Calculated properties

When Cu$_3$ZrSc$_2$ (space group P4/mmm) is calculated with vdW-DF-C09, the computed bandgap is 0.00 eV.
When ordered BaZr$_{0.25}$Ti$_{0.75}$O$_3$ (space group R$\bar{3}$m) is calculated with GW (G0W0 from r²SCAN), the computed bandgap is 4.03 eV.
When Ag2AuAlF6 (space group C2/m) is calculated with HSE06 hybrid DFT, the computed bandgap is 3.02 eV.
We ran HSE06 hybrid DFT on AlAgSc (space group Amm2) and found that its computed bandgap is 0.00 eV.
When defect chalcopyrite ZnGa2S4 (space group I-4) (on the r2SCAN structure) is calculated with r²SCAN with spin-orbit coupling, the computed bandgap is 2.90 eV.
When ZnC2N2S2 (space group C2/c) is calculated with B3LYP, the computed bandgap is 3.86 eV.
When CdSiAsP (space group I2$_1$2$_1$2$_1$) (with the lattice vectors of ZnSiAsP) is calculated with HSE06 hybrid DFT, the computed bandgap is 1.95 eV.
When Al$_5$LiSe$_8$ (space group P$\bar{4}$2m) is calculated with HSE06 hybrid DFT, the computed bandgap is 2.72 eV.
We ran r²SCAN+D4 on BiAgGe$_2$Se$_4$ (space group Cm) and found that its computed bandgap is 0.57 eV.
We ran HSE06 hybrid DFT on KAgPu2Cl8 (space group P2/m) and found that its computed bandgap is 3.47 eV.
When CsYCdSe3 (space group Cmcm) is calculated with HSE06 hybrid DFT, the computed bandgap is 3.13 eV. When CsYCdSe3 (Cmcm) is measured, the optical gap is 2.54 eV (for light along the 11.1 Å axis, at an unstated temperature, by optical absorption, on a single crystal).
We ran N12-SX on Sr5N2Se2 (space group C2/m) (at 6 GPa) and found that its computed bandgap is 1.71 eV.
We ran r²SCAN+rVV10 on BiPd$_3$Sr$_2$Sb$_4$ (space group P$\bar{4}$m2) and found that its computed bandgap is 0.00 eV.
When AgScMo2O8 (space group P-3m1) is calculated with HSE06 hybrid DFT, the computed bandgap is 4.46 eV.
When monoclinic WO3 (space group P21/c) (+1.5% shear strain between [010] and [001]) is calculated with r²SCAN+SOC, the computed bandgap is 1.93 eV. In the lab, unstrained WO3 (P21/c) shows a band gap of 2.75 eV (crystalline).
When Sc3Au2In3 (space group P-62m) is calculated with r2SCAN meta-GGA, the computed bandgap is 0.00 eV.
When Ir$_2$NiFe (space group I4/mmm) is calculated with r2SCAN meta-GGA, the computed bandgap is 0.00 eV.
When SnHfS$_4$ (space group P3m1) is calculated with rev-vdW-DF2, the computed bandgap is 1.06 eV.
We ran HSE06 hybrid DFT on La2SnTe4 (space group C2/m) and found that its computed bandgap is 1.15 eV.
We ran HSE06 hybrid DFT on In$_3$Ni$_2$Ag$_4$Au$_3$ (space group P3m1) and found that its computed bandgap is 0.00 eV.
When NiSe$_2$ (space group R$\bar{3}$m) is calculated with optB88-vdW, the computed bandgap is 0.00 eV.
We ran LAK on SnPb$_2$SSe$_2$ (space group I4/mmm) (remark: doubtful: the cells may differ in a second way, such as a distortion that only some of them made, so their differences needn't come from the stated change) and found that its computed bandgap is 0.60 eV.
When GaAl$_3$In$_2$As$_4$P$_2$ (space group Cm) (under an applied pressure of 1 GPa) is calculated with HSE06 hybrid DFT, the computed bandgap is 1.46 eV.
When the (100) surface of ScNiAlN (space group P4/nmm) (9.9 Å film) is calculated with MS-B86bl, the computed bandgap is 0.00 eV.
When IrOBr (space group Pmmn) is calculated with HISS, the computed bandgap is 2.49 eV.
When Pd$_5$NiAs$_4$ (space group C2/m) is calculated with HSE06 hybrid DFT, the computed bandgap is 0.00 eV.
We ran HSE06 hybrid DFT on ZnSnSe$_2$ (space group R3m) (under an applied pressure of 1 GPa) and found that its computed bandgap is 0.87 eV.
We ran HSE06 hybrid DFT on Hf2Ta2CN (space group Cmmm) and found that its computed bandgap is 0.00 eV.
When SbCl$_3$F$_2$ (space group I$\bar{4}$) is calculated with HSE06 hybrid DFT, the computed bandgap is 3.38 eV.
We ran HISS on a (110) film of V2MoPd (about 11 Å thick, with Pt for the outermost Pd) and found that its computed bandgap is 0.00 eV.
We ran r2SCAN meta-GGA on Lu$_2$O$_2$S (space group P6$_3$/mmc) and found that its computed bandgap is 3.38 eV. When Lu2O2S (P-3m1) is measured, the band gap is 4.48 eV (powder, diffuse reflectance).
When Al$_2$CO (space group R$\bar{3}$m) is calculated with HSE06 hybrid DFT, the computed bandgap is 1.76 eV.